DFT results

Formula, Symmetry, Case, Method, Remark, Result, experiment
AgBi2F12, P-1, -, r2SCAN+rVV10, -, mean atomic volume 14.2 Å³/atom, volume 15.20 Å³/atom (diffraction)
C2CdN2S2, C2/m, -, r2SCAN+D4, -, density 2.85 g/cm³; E_hull (compound itself excluded from the hull) 292 meV per atom, -
NaLi5B2N4, P-1, -, hybrid DFT (HSE06), -, magnetization M 0.00 μB per atom, -
zircon-type O4VY, -, -, DFT (PBEsol), -, mean atomic volume 13.1 Å³/atom, volume 13.28 Å³/atom (diffraction)
NWZr, P3m1, -, PET-MAD-S 1.6 (machine-learned potential), without LO-TO splitting, highest Γ-point phonon frequency 519 1/cm, -
B4Fe4La, P42/n, -, DFT (PBE), -, largest local moment 0.13 Bohr magnetons; magnetization 0.06 T; magnitude of the spin polarization at the Fermi level 48 %; min(E_non-FM) − EFM 0.0 meV per magnetic atom, -
MoO5V, P4/n, -2.4% isotropic strain within the (001) plane, DFT (r2SCAN), -, largest single-site spin moment (m_max) 0.936 Bohr magnetons, "unstrained MoO5V (P4/n): ordered moment 0.41 μB (for V, 2 K, neutron powder diffraction)"
Sc2AlB6, P6/mmm, -, DFT (PBEsol), -, "full-QHA αV/3 at 300 K (PBEsol) 7.0 ppm/°C; PBEsol percentage of the other modes' thermal expansion cancelled at 300 K by phonons that stiffen on expansion 0.0 %; mean linear CTE mismatch vs 8 × 10⁻⁶/K (300–1000 K, PBEsol) 1.1 ppm/°C", -
AsCuRb2, Cmcm, -, DFT (PBE), -, density 3.97 g/cm³; E_hull (compound itself excluded from the hull) -20 meV per atom; cohesive energy 2.32 eV/atom, -
Cl13MgMn4Na2, C2/m, -, r2SCAN+U, -, density 2.62 g/cm³; E_hull (compound itself excluded from the hull) 27 meV per atom, -
Ti2Pt2GeSi, P-4m2, -, WC, doubtful, electron effective mass 0.55 mₑ, -
hexagonal Laves phase Be2W, -, -, DFT (PBE), -, density 10.65 g/cm³; E_hull (compound itself excluded from the hull) -225 meV per atom; cohesive energy 5.58 eV/atom; density of states at the Fermi level 0.33 per eV per atom, density 10.744 g/cm³ (X-ray density)
rutile IrO2, -, -1.2% isotropic strain within the (001) plane, DFT (PBEsol), -, electronic DOS in a window of about ±0.2 eV centered on the Fermi energy 0.461 states/eV per atom; direction-averaged ωp 4.009 eV; basal-plane Drude plasma energy ħω_p 4.286 eV; Drude plasma energy ħω_p along the c axis 3.388 eV; (ρλ)_avg over directions 11.73 10⁻¹⁶ Ω m²; ρλ perpendicular to the c-axis 10.68 10⁻¹⁶ Ω m², -
Cs2O3Te, P-3m1, -, DFT (r2SCAN), -, magnetization M 0.00 μB per atom, -
PbBeB2O5, P21/c, temperature: 300, Boltzmann equation in r2SCAN, -, "mean κ_lat at T = 300 K obtained by solving the phonon Boltzmann equation with r2SCAN force constants 2.80 W/m-K; lowest directional κL at 300 K (r2SCAN) 1.97 W/m-K; κph anisotropy (most conductive over least conductive direction) at T = 300 K in r2SCAN 1.9; mean fractional phonon linewidth ⟨Γ/ω⟩ at T = 300 K from r²SCAN 2.1 %; relative coherence contribution to the lattice thermal conductivity at 300 K (BTE, r2SCAN) 14 %", -
Heusler Ru2TiGa, Fm-3m, -, DFT (PBE), -, density 9.34 g/cm³; E_hull (compound itself excluded from the hull) -75 meV per atom; cohesive energy 5.95 eV/atom; density of states at the Fermi level 0.87 per eV per atom, -
LuPPd, Pnma, -, DFT (r2SCAN), -, shear modulus 70 GPa; Young's modulus 179 GPa, -
AgNO3, R3c, -, r2SCAN+D4, -, calculated band gap Eg 2.21 eV, -
CsCl-type CaTl, Pm-3m, -, r2SCAN+rVV10, -, magnetization M 0.00 μB per atom, -
B4H16Pa, I-42m, -, r2SCAN+rVV10, -, density 3.29 g/cm³; E_hull (compound itself excluded from the hull) 19 meV per atom; cohesive energy 3.49 eV/atom, B4H16Pa (phase not stated): density 2.63 g/cm³
C2CrMo, P-6m2, -, DFT (r2SCAN), -, density 7.65 g/cm³; E_hull (compound itself excluded from the hull) 106 meV per atom; cohesive energy 6.06 eV/atom; density of states at the Fermi level 0.26 per eV per atom, -
Lu2HgO2Br4, C2/m, -, hybrid DFT (HSE06), -, calculated minimum direct band gap 4.11 eV, -
CaB8O6, P-3, -, DFT (r2SCAN), -, formation energy from the elements -1.67 eV/atom, -
AsMg2Rh, F-43m, -, DFT (PBEsol), -, formation energy from the elements -0.28 eV/atom, -